DFT results

ordered In0.5Al0.5N (space group R-3m, No. 166) by PET-OMAD-S (machine-learned potential) => lowest optical phonon at the zone centre (negative if imaginary) 189.9 cm⁻¹, mean linear thermal expansion coefficient at 300 K 12.17 10⁻⁶/K, thermal expansion coefficient across the c axis at 300 K 11.35 10⁻⁶/K, thermal expansion coefficient along the c axis at 300 K 13.80 10⁻⁶/K, mean Grüneisen parameter at 300 K 2.334, heat capacity at constant pressure at 300 K 39.62 J/(mol K)
C15 LaAl2 by DFT-PBEsol => lowest optical phonon at the zone centre (negative if imaginary) 106.9 cm⁻¹, mean linear thermal expansion coefficient at 300 K 11.43 10⁻⁶/K, mean Grüneisen parameter at 300 K 1.363, heat capacity at constant pressure at 300 K 72.15 J/(mol K), entropy at 298.15 K 96.99 J/(mol K); vs observed: heat capacity 73.71 J/(mol K) (298 K), standard entropy 23.6 cal/(mol K) (298 K)
C40 CrSi2 by PET-OMAD-S (machine-learned potential) => lowest optical phonon at the zone centre (negative if imaginary) 192.0 cm⁻¹, mean linear thermal expansion coefficient at 300 K 7.837 10⁻⁶/K, thermal expansion coefficient across the c axis at 300 K 9.008 10⁻⁶/K, thermal expansion coefficient along the c axis at 300 K 5.495 10⁻⁶/K, mean Grüneisen parameter at 300 K 1.620, heat capacity at constant pressure at 300 K 61.95 J/(mol K); vs observed: linear thermal expansion coefficient 13 10⁻⁶/K (hexagonal), linear thermal expansion coefficient 14.58 10⁻⁶/K (in the basal plane, 295 to 800 K, powder X-ray diffraction), linear thermal expansion coefficient 7.51 10⁻⁶/K (along c, 295 to 800 K, powder X-ray diffraction), Grüneisen parameter 2 (295 K, approximate), heat capacity 63.73 J/(mol K) (300 K)
MgCaO2 (space group R-3m) by DFT-PBEsol => lowest optical phonon at the zone centre (negative if imaginary) 209.0 cm⁻¹, mean linear thermal expansion coefficient at 300 K 12.08 10⁻⁶/K, thermal expansion coefficient across the c axis at 300 K 12.39 10⁻⁶/K, thermal expansion coefficient along the c axis at 300 K 11.46 10⁻⁶/K, mean Grüneisen parameter at 300 K 1.641, heat capacity at constant pressure at 300 K 81.96 J/(mol K)
TaP2 (space group C2/m, No. 12) by DFT-PBEsol => lowest optical phonon at the zone centre (negative if imaginary) 139.8 cm⁻¹, mean linear thermal expansion coefficient at 300 K 5.044 10⁻⁶/K, mean Grüneisen parameter at 300 K 1.155, heat capacity at constant pressure at 300 K 64.80 J/(mol K), entropy at 298.15 K 67.92 J/(mol K)
ordered In0.75Al0.25P (space group P3m1, No. 156) by PET-OMAD-S (machine-learned potential) => lowest optical phonon at the zone centre (negative if imaginary) 44.10 cm⁻¹, mean linear thermal expansion coefficient at 300 K 4.657 10⁻⁶/K, thermal expansion coefficient across the c axis at 300 K 7.137 10⁻⁶/K, thermal expansion coefficient along the c axis at 300 K -0.304 10⁻⁶/K, mean Grüneisen parameter at 300 K 0.627, heat capacity at constant pressure at 300 K 44.56 J/(mol K)
half-Heusler TiNiGe (space group F-43m, No. 216) by DFT-PBEsol => lowest optical phonon at the zone centre (negative if imaginary) 245.9 cm⁻¹, mean linear thermal expansion coefficient at 300 K 8.008 10⁻⁶/K, mean Grüneisen parameter at 300 K 1.502, heat capacity at constant pressure at 300 K 68.31 J/(mol K), entropy at 298.15 K 76.38 J/(mol K)
CuAu-ordered Ga0.5Al0.5N by DFT-PBEsol => lowest optical phonon at the zone centre (negative if imaginary) 251.5 cm⁻¹, mean linear thermal expansion coefficient at 300 K 3.416 10⁻⁶/K, mean Grüneisen parameter at 300 K 0.796, heat capacity at constant pressure at 300 K 33.12 J/(mol K), entropy at 298.15 K 26.82 J/(mol K)
palladinite (PdO), at 10 gigapascals by DFT-PBEsol => lowest optical phonon at the zone centre (negative if imaginary) 161.8 cm⁻¹, mean Grüneisen parameter at 300 K 0.920, heat capacity at constant pressure at 300 K 37.18 J/(mol K), entropy at 298.15 K 38.62 J/(mol K); vs observed: PdO (P42/mmc) at ambient pressure: heat capacity 31.4 J/(mol K) (298 K), standard entropy 39.3 J/(mol K) (298 K)
GaInBP3 (space group P3m1, No. 156) by PET-OMAD-S (machine-learned potential) => lowest optical phonon at the zone centre (negative if imaginary) 48.67 cm⁻¹, mean linear thermal expansion coefficient at 300 K 5.486 10⁻⁶/K, thermal expansion coefficient across the c axis at 300 K 7.000 10⁻⁶/K, thermal expansion coefficient along the c axis at 300 K 2.459 10⁻⁶/K, mean Grüneisen parameter at 300 K 0.736, heat capacity at constant pressure at 300 K 125.88 J/(mol K)
cadmium thiogallate (CdGa2S4), at 6 gigapascals by DFT-PBEsol => lowest optical phonon at the zone centre (negative if imaginary) 82.43 cm⁻¹, mean linear thermal expansion coefficient at 300 K 5.330 10⁻⁶/K, mean Grüneisen parameter at 300 K 0.585, heat capacity at constant pressure at 300 K 154.84 J/(mol K), entropy at 298.15 K 203.35 J/(mol K); vs observed: CdGa2S4 (I-4) at ambient pressure: heat capacity 162 J/(mol K) (300 K), standard entropy 226.1 J/(mol K) (298 K, heat capacity integration)
SrCd2Ge2 (space group I4/mmm, No. 139) by DFT-PBEsol => lowest optical phonon at the zone centre (negative if imaginary) 39.47 cm⁻¹, mean linear thermal expansion coefficient at 300 K 18.03 10⁻⁶/K, mean Grüneisen parameter at 300 K 1.694, heat capacity at constant pressure at 300 K 126.40 J/(mol K), entropy at 298.15 K 228.05 J/(mol K)
L12 ZnPt3 by PET-OMAD-S (machine-learned potential) => lowest optical phonon at the zone centre (negative if imaginary) 110.8 cm⁻¹, mean linear thermal expansion coefficient at 300 K 9.935 10⁻⁶/K, mean Grüneisen parameter at 300 K 2.309, heat capacity at constant pressure at 300 K 98.52 J/(mol K), entropy at 298.15 K 158.28 J/(mol K)
Pb2SnS2Se (space group P-3m1, No. 164) by PET-OMAD-S (machine-learned potential) => lowest optical phonon at the zone centre (negative if imaginary) 40.06 cm⁻¹, mean linear thermal expansion coefficient at 300 K 25.93 10⁻⁶/K, thermal expansion coefficient across the c axis at 300 K 17.35 10⁻⁶/K, thermal expansion coefficient along the c axis at 300 K 43.10 10⁻⁶/K, mean Grüneisen parameter at 300 K 2.657, heat capacity at constant pressure at 300 K 155.22 J/(mol K)
MgPdBi (space group F-43m, No. 216) by PET-OMAD-S (machine-learned potential) => lowest optical phonon at the zone centre (negative if imaginary) 131.8 cm⁻¹, mean linear thermal expansion coefficient at 300 K 17.12 10⁻⁶/K, mean Grüneisen parameter at 300 K 2.134, heat capacity at constant pressure at 300 K 74.34 J/(mol K), entropy at 298.15 K 119.85 J/(mol K)
ordered Cd0.25Zn0.75S (space group Cm, No. 8) by PET-OMAD-S (machine-learned potential) => lowest optical phonon at the zone centre (negative if imaginary) 50.89 cm⁻¹, mean linear thermal expansion coefficient at 300 K 5.913 10⁻⁶/K, mean Grüneisen parameter at 300 K 0.684, heat capacity at constant pressure at 300 K 45.60 J/(mol K), entropy at 298.15 K 62.84 J/(mol K)
RuSe2 (space group Pa-3, No. 205), at 6 gigapascals by PET-OMAD-S (machine-learned potential) => lowest optical phonon at the zone centre (negative if imaginary) 136.1 cm⁻¹, mean linear thermal expansion coefficient at 300 K 6.508 10⁻⁶/K, mean Grüneisen parameter at 300 K 1.513, heat capacity at constant pressure at 300 K 68.52 J/(mol K), entropy at 298.15 K 77.79 J/(mol K); vs observed: RuSe2 (Pa-3) at ambient pressure: linear thermal expansion coefficient 8.87 10⁻⁶/K (powder, 298 K, X-ray diffraction), heat capacity 17.265 cal/(mol K) (298 K), standard entropy 80.8 J/(mol K) (298.15 K, adiabatic calorimetry)
epsilon-TiH2 by PET-OMAD-S (machine-learned potential) => lowest optical phonon at the zone centre (negative if imaginary) 1152 cm⁻¹, mean linear thermal expansion coefficient at 300 K 10.32 10⁻⁶/K, mean Grüneisen parameter at 300 K 1.920, heat capacity at constant pressure at 300 K 27.999 J/(mol K), entropy at 298.15 K 27.876 J/(mol K); vs observed: heat capacity 30.12 J/(mol K) (295 K, quoted literature value), standard entropy 29.7 J/(mol K) (298.15 K); TiH2 (Fm-3m): linear thermal expansion coefficient 12.53 10⁻⁶/K (powder, 303 to 673 K, in-situ EXAFS)
YB2C2 (space group P4/mbm, No. 127) by DFT-PBEsol => lowest optical phonon at the zone centre (negative if imaginary) 157.4 cm⁻¹, mean linear thermal expansion coefficient at 300 K 5.938 10⁻⁶/K, mean Grüneisen parameter at 300 K 1.207, heat capacity at constant pressure at 300 K 71.85 J/(mol K), entropy at 298.15 K 60.25 J/(mol K)
Hf4CN3 (space group Pm-3m, No. 221) by DFT-PBEsol => lowest optical phonon at the zone centre (negative if imaginary) 153.4 cm⁻¹, mean linear thermal expansion coefficient at 300 K 5.844 10⁻⁶/K, mean Grüneisen parameter at 300 K 1.774, heat capacity at constant pressure at 300 K 157.36 J/(mol K), entropy at 298.15 K 167.44 J/(mol K)
YAg2 (space group I4/mmm, No. 139) by PET-OMAD-S (machine-learned potential) => lowest optical phonon at the zone centre (negative if imaginary) 109.6 cm⁻¹, mean linear thermal expansion coefficient at 300 K 14.77 10⁻⁶/K, thermal expansion coefficient across the c axis at 300 K 13.68 10⁻⁶/K, thermal expansion coefficient along the c axis at 300 K 16.95 10⁻⁶/K, mean Grüneisen parameter at 300 K 1.866, heat capacity at constant pressure at 300 K 74.67 J/(mol K)
C54-TiSi2, at 8 gigapascals by DFT-PBEsol => lowest optical phonon at the zone centre (negative if imaginary) 201.7 cm⁻¹, mean linear thermal expansion coefficient at 300 K 7.050 10⁻⁶/K, mean Grüneisen parameter at 300 K 1.470, heat capacity at constant pressure at 300 K 63.78 J/(mol K), entropy at 298.15 K 56.85 J/(mol K); vs observed: TiSi2 (Fddd) at ambient pressure: linear thermal expansion coefficient 10.5 10⁻⁶/K (mean), heat capacity 65.5 J/(mol K) (298.15 K), standard entropy 61.086 J/(mol K) (298 K)
cubic BaF2 (space group Fm-3m) by DFT-PBEsol => lowest optical phonon at the zone centre (negative if imaginary) 182.0 cm⁻¹, mean linear thermal expansion coefficient at 300 K 18.14 10⁻⁶/K, mean Grüneisen parameter at 300 K 1.698, heat capacity at constant pressure at 300 K 71.67 J/(mol K), entropy at 298.15 K 95.46 J/(mol K); vs observed: Grüneisen parameter 1.57 (CaF2 structure, thermodynamic), heat capacity 71.21 J/(mol K) (fluorite, 298 K), standard entropy 96.4 J/(mol K) (298 K)
NbP (space group I4_1md, No. 109), at 12 gigapascals by PET-OMAD-S (machine-learned potential) => lowest optical phonon at the zone centre (negative if imaginary) 185.8 cm⁻¹, mean linear thermal expansion coefficient at 300 K 5.741 10⁻⁶/K, mean Grüneisen parameter at 300 K 1.657, heat capacity at constant pressure at 300 K 42.30 J/(mol K), entropy at 298.15 K 41.14 J/(mol K)